DFT results

Compound & Symmetry & System & Method & Remark & Sommerfeld coefficient γ [mJ/(mol K²)] & experiment \\
\hline
La$_6$NiSn$_2$ & Fm$\bar{3}$m, No. 225 & - & PBEsol+DMFT & - & 21.555 & - \\
TaCrB4 & P6/mmm & (11-20) surface, 4.6 Å film & PBEsol+DMFT & - & 5.556 & - \\
SrPdNi$_4$ & P$\bar{6}$m2, No. 187 & - & PBEsol+DMFT & - & 100.50 & - \\
Co$_4$Fe$_3$Ni & P$\bar{4}$m2, No. 115 & - & PBEsol+DMFT & - & 122.88 & - \\
TiWPtAl$_3$ & Amm2, No. 38 & - & PBEsol+DMFT & - & 4.026 & - \\
Co$_2$Ni$_2$Cu & P$\bar{3}$m1, No. 164 & - & PBEsol+DMFT & - & 56.15 & - \\
Ta$_2$MoC$_2$Si & I4mm, No. 107 & - & PBEsol+DMFT & - & 7.182 & - \\
Nb2Ir2SiGe & P-6m2 & - & PBEsol+DMFT & - & 4.086 & - \\
Nb$_4$Co$_3$Ir & Pm, No. 6 & - & PBEsol+DMFT & - & 16.032 & - \\
PtPd$_3$ & P$\bar{6}$m2, No. 187 & on the lattice of PtAu3 & PBEsol+DMFT & - & 29.716 & - \\
LaCoNiP$_2$ & I$\bar{4}$m2, No. 119 & +2% biaxial strain in the (001) plane, other dimensions held & PBEsol+DMFT & - & 20.850 & - \\
nickel monoaluminide (NiAl) & Pmmn, No. 59 & - & PBEsol+DMFT & - & 2.628 & - \\
MnGa4 & Im-3m & -1% biaxial strain in the (111) plane & PBEsol+DMFT & - & 18.015 & MnGa4 (Im-3m): Sommerfeld coefficient 9.15 mJ/(mol K²) (at low temperatures, by relaxation calorimetry, on several crystals glued together) \\
SrRhNiBi$_2$ & P4/nmm, No. 129 & - & PBEsol+DMFT & doubtful: the k-mesh, or the interpolation on it, may be too coarse & 8.270 & - \\
Fe$_3$Sn$_4$ & C2/m, No. 12 & at 4.5 GPa & PBEsol+DMFT & - & 83.58 & - \\
Co3Ni2AgAl15 & Cm & - & PBEsol+DMFT & - & 35.34 & - \\
FeGe2 & I4/mcm & (100) surface, 8.7 Å film & PBEsol+DMFT & - & 30.99 & - \\
TaFeNiAl & F-43m & - & PBEsol+DMFT & - & 12.752 & - \\
Ir$_2$CoNiAl$_4$ & P4mm, No. 99 & - & PBEsol+DMFT & - & 16.920 & - \\
VMoNi12Ga2 & I4/mmm & - & PBEsol+DMFT & - & 32.18 & - \\
Fe$_2$GaAl & I4/mmm, No. 139 & - & PBEsol+DMFT & - & 25.132 & - \\
W$_2$CoNi & I4/mmm, No. 139 & - & PBEsol+DMFT & - & 9.892 & - \\
MnFe$_5$Ni & R3m, No. 160 & - & PBEsol+DMFT & - & 65.184 & - \\
B20 CoGe & P213 & - & PBEsol+DMFT & - & 1.630 & - \\